Q: What does r2SCAN give for Y6BiP3S2 (space group C2/m)?
A: The unscreened Drude ħω_p is 3.87 eV, the smallest principal Drude plasma energy ħω_p is 3.58 eV, the first (lowest) plasmon energy is 16.52 eV, the solar absorptance of an opaque sample is 63 %, the luminous transmittance T_lum for a 10 nm thin film is 58 % and the spectral width of the indefinite-permittivity range is 0.00 eV.

Q: What does r2SCAN give for RhPdBi2 (space group P-3m1)?
A: The elastic constant C11 is 143 GPa, the elastic constant C12 is 96.2 GPa, the elastic constant C13 is 85.5 GPa, the elastic constant C33 is 169 GPa, the elastic constant C44 is 43.6 GPa and the elastic constant C14 is 2.1 GPa.

Q: What does r2SCAN give for Sn-119 Mossbauer data on NdRhSn (space group P-62m)?
A: The Sn Mössbauer shift δ (w.r.t. CaSnO3 or SnO2) is 1.74 mm/s, the QS(Sn) is 0.75 mm/s, the main component V_zz of the EFG tensor at Sn is -8.16 ×10²¹ V/m² and the Sn quadrupolar asymmetry parameter η_Q is 0.84.

Q: What does r2SCAN+rVV10 give for BaCa2(AsO4)2 (space group C2/c)?
A: The volume per atom is 13.5 Å³ per atom.

Q: What does HSE06 give for Hg3BeTe4 (space group P-43m)?
A: The calculated smallest direct gap is 0.93 eV.

Q: What does r2SCAN+rVV10 give for Ba2PtZnC6 (space group P-6m2)?
A: The magnetic moment per atom is 0.00 Bohr magnetons per atom.

Task: estimate the r2SCAN result for Cu2SiS3 (space group Cmc21) (+0.75% biaxial strain in the (010) plane).
Answer: volume per atom 17.6 Å³ per atom

Q: What does r2SCAN give for La2RhIr4Ge3 (space group P-4m2)?
A: The σ_abs/V for a small spherical nanoparticle in water at λ = 400–700 nm is 15 μm²/μm³ and the σ_abs/V for a small spherical nanoparticle in water at λ = 700–1350 nm is 4.5 μm²/μm³.

Task: estimate the r2SCAN result for CaCO3-IIIb (remark: without LO-TO splitting).
Answer: top zone-centre optical mode 1538 cm^-1
Experimentally, CaCO3 (Pnma) has a highest zone-centre phonon of 1575 cm⁻¹ (298 K, Raman spectroscopy).

Q: What does LDA give for AsSeI (space group P21/m)?
A: The lowest zone-centre optic mode frequency (negative when imaginary) is 65.80 cm^-1.

Task: estimate the r2SCAN result for Cs2KInBr4 (space group P2/m) (at 3 GPa).
Answer: longest Br bond length in the first coordination shell 3.473 Å and volume change -13.46 %

Task: estimate the r2SCAN result for LiGeSe2 (space group P-1).
Answer: bulk modulus B 22 GPa

Task: estimate the r2SCAN+SOC result for ZnO (space group P63mc) (remark: The undoped crystal's own electrons and holes change the coefficient by 10 μV/K or more up to 10¹⁸ per cm³ at 900 K, and the second set's often at heavier doping and lower temperature too. Those values hang on the gap, and on giving electrons and holes the same relaxation time. r2SCAN usually makes a gap too narrow. HSE06 gives these bands a gap of 2.45 eV).
Answer: thermopower S (undoped, T = 900 K) -524 μV K⁻¹

Q: What does r2SCAN+rVV10 give for tetragonal BaHfN2(001) grown on cubic InSb(100)?
A: The ideal work of separation (W_sep) is 1.09 J/m^2, the shortest nearest-neighbour distance across the interface is 2.09 Å and the interface dipole potential step ΔV is -2.82 eV.

Q: What does r2SCAN+U+rVV10 give for CuFe2Cl8 (space group C2/m)?
A: The DOS effective mass m_d* of the conduction band is 10 m0, the effective conduction band density of states (300 K) is 8e+20 cm^-3, the separation between the lowest conduction band and the next one of the same spin is 1.28 eV, the hole mass is 10 m0, the hole density-of-states effective mass is 9.1 m0 and the effective density of states at the valence band edge at 300 K is 6.9e+20 cm^-3.

Task: estimate the HSE06, of the electrons alone, at long wavelengths result for zincblende BP (space group F-43m).
Answer: birefringence Δn 0.000 and refraction index 2.889
When it is measured, the refractive index is 3.3 (at 496 nm, 298 K, Brewster angle).

Q: What does r2SCAN+rVV10 give for Ba2InAsTe5 (space group Cmc21)?
A: The energy above hull (E_hull) is 26 meV per atom, the crystal binding energy relative to isolated atoms is 3.58 eV per atom, the crystallographic density D_x is 5.78 g cm⁻³ and the formation energy per atom including spin-orbit coupling is -1.059 eV per atom.

Task: estimate the r2SCAN result for LaSc5Ru4 (space group P4/mmm).
Answer: G-modulus 41.1 GPa, Young's modulus E 107 GPa, Poisson ratio (ν) 0.30, crystallographic density D_x 6.64 g cm⁻³, K 89.4 GPa and A_U 0.95

Q: What does PBEsol give for Cs2FeCdC6N6 (space group Fm-3m) (at 4 GPa)?
A: The lowest zone-centre optic mode frequency (negative when imaginary) is -108.9 cm^-1.

Q: What does r2SCAN+rVV10 give for tetragonal CoPt(001) grown on orthorhombic GeAsSe(001)?
A: The shortest nearest-neighbour distance across the interface is 2.31 Å and the interface dipole potential step ΔV is -0.51 eV.

Task: estimate the r2SCAN result for Nb2PtSi2 (space group C2/m).
Answer: σ_abs/V for a small spherical nanoparticle in water at λ = 400–700 nm 12 μm²/μm³ and σ_abs/V for a small spherical nanoparticle in water at λ = 700–1350 nm 4.3 μm²/μm³

Q: What does r2SCAN give for La2PdGa7 (space group P-4m2)?
A: The per-atom electron population of the occupied La(5d) states is 2.1, the centroid of the occupied La 5d PDOS (E_F = 0) is -2.55 eV, the per-atom electron population of the occupied La(4f) states is 0.2, the centroid of the occupied La 4f PDOS (E_F = 0) is -1.69 eV, the per-atom electron population of the occupied Pd(4d) states is 9.3 and the centroid of the occupied Pd 4d PDOS (E_F = 0) is -3.22 eV.

Q: What does r2SCAN+rVV10 give for AgSbSe (space group P-1)?
A: The crystallographic density D_x is 6.43 g cm⁻³, the ΔE vs. competing phases is 77 meV per atom, the crystal binding energy relative to isolated atoms is 2.97 eV per atom and the DOS at the Fermi level is 0.01 per eV per atom.

Q: What does r2SCAN give for Ba3Mg4O7 (space group Immm)?
A: The volume per atom is 16.7 Å³ per atom.

Q: What does optB88-vdW give for Ga5PAs4 (space group I-4)?
A: The direction-averaged hole mass m_h (harmonic mean) is 0.082 m0.

Task: estimate the r2SCAN result for Mg3Ag5 (space group P4/mmm).
Answer: DOS at E_F 0.28 per eV per atom

Q: What does r2SCAN+rVV10 give for Ba3Zn2Sb2As2 (space group C2/m)?
A: The 450 nm reflectance is 42 %, the 550 nm reflectance is 42 %, the 633 nm reflectance is 38 % and the 650 nm reflectance is 37 %.

Task: estimate the PBEsol result for Ag3NbS2TeSe (space group Cm) (+1% biaxial strain in the (001) plane).
Answer: lowest zone-centre optic mode frequency (negative when imaginary) 45.25 cm^-1, average ε_∞ 6.185 and orientationally averaged refractive index in the long-wavelength limit 2.487

Q: What does HSE06 give for a neutral Zn-on-S antisite (site 4 of 4) in Mg2Zn3S4Se (space group Imm2) (30-atom cell, from the pure elements) (remark: doubtful: it includes the strain energy of another functional's geometry)?
A: The energy of formation is 5.45 eV.

Q: What does r2SCAN give for Tl6CdF8 (space group R-3)?
A: The per-atom electron population of the occupied Tl(6s) states is 1.7, the barycentre of the filled part of the Tl 6s band referenced to the valence band edge E_v is -2.65 eV, the per-atom electron population of the occupied Tl(6p) states is 0.6, the barycentre of the filled part of the Tl 6p band referenced to the valence band edge E_v is -2.70 eV, the per-atom electron population of the occupied Cd(4d) states is 9.9 and the barycentre of the filled part of the Cd 4d band referenced to the valence band edge E_v is -6.12 eV.

Task: estimate the PET-OMAD-S (machine-learned potential) result for RbAgHgTe2 (space group I-4m2).
Answer: volume per atom 31.0 Å³ per atom

Task: estimate the r2SCAN with HSE06 band edges result for a V_Zn center in Ba2ZnSi2O7 (space group C2/c) (in the growth that favours it most).
Answer: E_form (E_F at midgap) 2.21 eV